We ran DFT (PBEsol) on orthorhombic Ba3GeS5 (Pnma) and found that its unit-cell parameter a is 11.864 Å, its lattice constant b is 9.502 Å and its unit-cell parameter c is 8.519 Å. When it is measured, a = 12.053, b = 9.55, c = 8.598 Å (296 K, diffraction, on the paper's own axes). When trigonal AlBNP (P3m1) is calculated with DFT (r2SCAN), the unit-cell parameter a is 3.145 Å, the unit-cell parameter c is 16.02 Å, the calculated density is 3.004 g/cm³ and the nearest-neighbor distance averaged over all atoms is 1.848 Å. When Mo_{Cu} in Cu (substitution level 1/27) is calculated with DFT (r2SCAN), the unit-cell parameter a is 3.603 Å, the ⟨dNN⟩ (dopant site, 12-fold coordination) is 2.582 Å and the change in average atomic volume is 2.201 %. We ran LAK on Ti2AlN MAX phase and found that its unit-cell parameter a is 2.993 Å and its unit-cell parameter c is 13.705 Å. Measurements on it find a = 2.99, c = 13.61 Å. We ran HSE06+D3 on triclinic C18H10Cl2O2S2 (P-1) (at p = 3 GPa) and found that its unit-cell parameter a is 3.626 Å, its lattice constant b is 8.462 Å, its unit-cell parameter c is 10.93 Å, its calculated density is 1.959 g/cm³, its nearest-neighbor distance averaged over all atoms is 1.261 Å and its shortest O nearest-neighbour distance is 1.224 Å. Experiment gives C18H10Cl2O2S2 (P-1) a = 3.861, b = 8.825, c = 11.232 Å (single crystal, 130 K, single-crystal X-ray diffraction, on the paper's own axes). We ran DFT (r2SCAN) on Se_{Te} in sulvanite-type Cu3TaTe4 (substitution level 1/16) and found that its unit-cell parameter a is 5.944 Å, its ⟨dNN⟩ (dopant site, 4-fold coordination) is 2.465 Å and its change in average atomic volume is -0.869 %. We ran DFT (r2SCAN) on Zr2PdAl3 (R-3m) (+1.5% uniaxial strain along [1-100]) and found that its unit-cell parameter a is 5.402 Å, its unit-cell parameter c is 12.56 Å, its calculated density is 5.853 g/cm³, its nearest-neighbor distance averaged over all atoms is 2.749 Å, its shortest Al nearest-neighbour distance is 2.603 Å and its longest Al–X distance (X = first-shell neighbor) is 2.701 Å. When MnP-type MoAs is calculated with DFT (r2SCAN), the unit-cell parameter a is 6.038 Å, the lattice constant b is 3.380 Å, the unit-cell parameter c is 6.373 Å, the calculated density is 8.724 g/cm³, the nearest-neighbor distance averaged over all atoms is 2.538 Å and the shortest Mo nearest-neighbour distance is 2.538 Å. When Tl6SeI4 (P4/mnc) is calculated with optB86b-vdW, the unit-cell parameter a is 9.162 Å and the unit-cell parameter c is 9.705 Å. In experiments on Tl6SeI4 (P4/mnc), a = 9.18, c = 9.68 Å. We ran DFT (r2SCAN) on tetragonal Sr2Pd4As3Pb (P-4m2) (-0.75% equibiaxial strain in (110)) and found that its unit-cell parameter a is 4.464 Å, its unit-cell parameter c is 10.57 Å, its calculated density is 8.146 g/cm³, its nearest-neighbor distance averaged over all atoms is 2.709 Å, its shortest Pd nearest-neighbour distance is 2.450 Å and its longest Pd–X distance (X = first-shell neighbor) is 2.721 Å. When monoclinic Ca2MoO5 (calcium molybdenum oxide) (C2) (-0.75% equibiaxial strain in (001)) is calculated with hybrid DFT (HSE06), the unit-cell parameter a is 10.41 Å, the lattice constant b is 4.324 Å, the unit-cell parameter c is 6.451 Å, the calculated density is 3.539 g/cm³, the nearest-neighbor distance averaged over all atoms is 1.945 Å and the shortest Ca nearest-neighbour distance is 2.274 Å. We ran r²SCAN+D3(BJ) on Ta2W3S8Se2 (Cm) and found that its unit-cell parameter a is 12.57 Å, its lattice constant b is 3.256 Å, its unit-cell parameter c is 14.53 Å, its calculated density is 7.721 g/cm³, its nearest-neighbor distance averaged over all atoms is 2.435 Å and its ∠(a, c) of the conventional cell is 106.2 °. We ran DFT (r2SCAN) on orthorhombic Ba2SrPd intermetallic (Immm) and found that its unit-cell parameter a is 4.632 Å, its lattice constant b is 6.156 Å, its unit-cell parameter c is 13.73 Å, its calculated density is 3.976 g/cm³, its nearest-neighbor distance averaged over all atoms is 3.110 Å and its minimum atomic pair distance r_min is 3.078 Å. When I substituting for S (site 2 of 3) in Sb4S3SeTe2 (R3m) (16.7% I) is calculated with rVV10, the unit-cell parameter a is 4.130 Å, the unit-cell parameter c is 59.94 Å, the ⟨dNN⟩ (dopant site, 3-fold coordination) is 3.238 Å and the change in average atomic volume is 3.979 %. When monoclinic C7H3F2As (P2_1/m) is calculated with HSE06+D3, the unit-cell parameter a is 3.971 Å, the lattice constant b is 7.629 Å, the unit-cell parameter c is 11.96 Å, the calculated density is 1.833 g/cm³, the nearest-neighbor distance averaged over all atoms is 1.257 Å and the ∠(a, c) of the conventional cell is 89.62 °. When Ta_{U} in tetragonal USiS (P4/nmm) (substitution level 1/8) is calculated with DFT (PBEsol), the unit-cell parameter a is 3.670 Å, the unit-cell parameter c is 7.884 Å, the ⟨dNN⟩ (dopant site, 9-fold coordination) is 2.688 Å and the change in average atomic volume is -1.586 %. When D019 V3Sn (-1% equibiaxial strain in (0001)) is calculated with DFT (r2SCAN), the unit-cell parameter a is 5.563 Å, the unit-cell parameter c is 4.538 Å, the calculated density is 7.414 g/cm³, the nearest-neighbor distance averaged over all atoms is 2.583 Å, the shortest Sn nearest-neighbour distance is 2.786 Å and the longest Sn–X distance (X = first-shell neighbor) is 2.871 Å. Experimentally, unstrained V3Sn (P63/mmc) has a = 5.694, c = 4.555 Å (diffraction). When YSc3Pd4 (P4/mmm) is calculated with DFT (r2SCAN), the unit-cell parameter a is 4.710 Å, the unit-cell parameter c is 6.771 Å, the calculated density is 7.180 g/cm³ and the nearest-neighbor distance averaged over all atoms is 2.873 Å. When Ir4Ag3 (I4/mmm) is calculated with DFT (PBEsol), the unit-cell parameter a is 2.738 Å, the unit-cell parameter c is 28.35 Å, the calculated density is 17.07 g/cm³ and the nearest-neighbor distance averaged over all atoms is 2.663 Å. When orthorhombic SrCu2O3 (strontium copper oxide) (Pmmn) is calculated with DFT (PBEsol), the unit-cell parameter a is 3.922 Å, the lattice constant b is 11.44 Å, the unit-cell parameter c is 3.500 Å, the calculated density is 5.559 g/cm³, the nearest-neighbor distance averaged over all atoms is 2.007 Å and the shortest Sr nearest-neighbour distance is 2.615 Å. We ran DFT (r2SCAN) on tetragonal Ca2Au4GaGe3 (calcium gold gallium germanide) (P-4m2) and found that its unit-cell parameter a is 4.321 Å, its unit-cell parameter c is 10.90 Å, its calculated density is 9.425 g/cm³, its nearest-neighbor distance averaged over all atoms is 2.698 Å, its shortest Ca nearest-neighbour distance is 3.270 Å and its longest Ca–X distance (X = first-shell neighbor) is 3.547 Å. We ran hybrid DFT (HSE06) on NiNb2O6 (Cmmm) (remark: not the ground state) and found that its unit-cell parameter a is 6.567 Å, its lattice constant b is 6.682 Å, its unit-cell parameter c is 9.244 Å, its calculated density is 5.575 g/cm³ and its nearest-neighbor distance averaged over all atoms is 1.937 Å. We ran MS2 on AsSeI (P21/c) and found that its unit-cell parameter a is 9.291 Å, its lattice constant b is 4.141 Å, its unit-cell parameter c is 13.696 Å and its angle β between lattice vectors a and c is 133.45 °. We ran DFT (r2SCAN) on tetragonal TaPd7 intermetallic (I4/mmm) (+1.5% equibiaxial strain in (110)) and found that its unit-cell parameter a is 3.964 Å, its unit-cell parameter c is 15.73 Å, its calculated density is 12.45 g/cm³, its nearest-neighbor distance averaged over all atoms is 2.747 Å, its shortest Pd nearest-neighbour distance is 2.741 Å and its longest Pd–X distance (X = first-shell neighbor) is 2.868 Å. When In5P2AsSb2 (R3m) is calculated with DFT (r2SCAN), the unit-cell parameter a is 4.387 Å, the unit-cell parameter c is 53.91 Å, the calculated density is 5.293 g/cm³ and the nearest-neighbor distance averaged over all atoms is 2.649 Å. When NbMnCoGa (F-43m) is calculated with DFT (PBEsol), the unit-cell parameter a is 5.873 Å, the calculated density is 9.066 g/cm³, the nearest-neighbor distance averaged over all atoms is 2.543 Å and the mean nearest-neighbour (NN) distance of niobium for a coordination number of 8 is 2.543 Å. When Nb2WMo6 (C2/m) is calculated with DFT (r2SCAN), the unit-cell parameter a is 13.12 Å, the lattice constant b is 4.491 Å, the unit-cell parameter c is 5.285 Å, the calculated density is 10.82 g/cm³, the nearest-neighbor distance averaged over all atoms is 2.739 Å and the ∠(a, c) of the conventional cell is 111.4 °. We ran DFT (r2SCAN) on hexagonal In (P6_3/m) and found that its unit-cell parameter a is 8.979 Å and its unit-cell parameter c is 4.830 Å. When Ge_{In} (site 1 of 3) in orthorhombic ScIn3GaN5 (scandium indium gallium nitride) (Imm2) (substitution level 1/15) is calculated with DFT (r2SCAN), the unit-cell parameter a is 3.431 Å, the lattice constant b is 3.441 Å, the unit-cell parameter c is 24.25 Å, the ⟨dNN⟩ (dopant site, 4-fold coordination) is 1.895 Å and the change in average atomic volume is -1.016 %. We ran RPBE on triclinic Na2Be4(B2O5)(BO3)2 (P1) and found that its unit-cell parameter a is 8.978 Å, its lattice constant b is 13.115 Å, its unit-cell parameter c is 15.525 Å, its lattice angle α is 89.98 °, its angle β between lattice vectors a and c is 89.97 ° and its γ is 69.93 °. When hexagonal Cr2N (-2.4% [0001] uniaxial strain) is calculated with DFT (r2SCAN), the unit-cell parameter a is 4.806 Å, the unit-cell parameter c is 4.278 Å, the calculated density is 6.869 g/cm³, the nearest-neighbor distance averaged over all atoms is 1.912 Å, the shortest Cr nearest-neighbour distance is 1.906 Å and the longest Cr–X distance (X = first-shell neighbor) is 1.933 Å. Experiment gives unstrained Cr2N (hexagonal, P-31m) a = 4.811 Å and a density of 6.51 g/cm³ (theoretical density). When Ag_{Ge} in thortveitite-type In2Ge2O7 (substitution level 1/6) is calculated with hybrid DFT (HSE06), the unit-cell parameter a is 6.563 Å, the lattice constant b is 9.096 Å, the unit-cell parameter c is 4.928 Å, the ⟨dNN⟩ (dopant site, 4-fold coordination) is 1.967 Å and the change in average atomic volume is 0.894 %.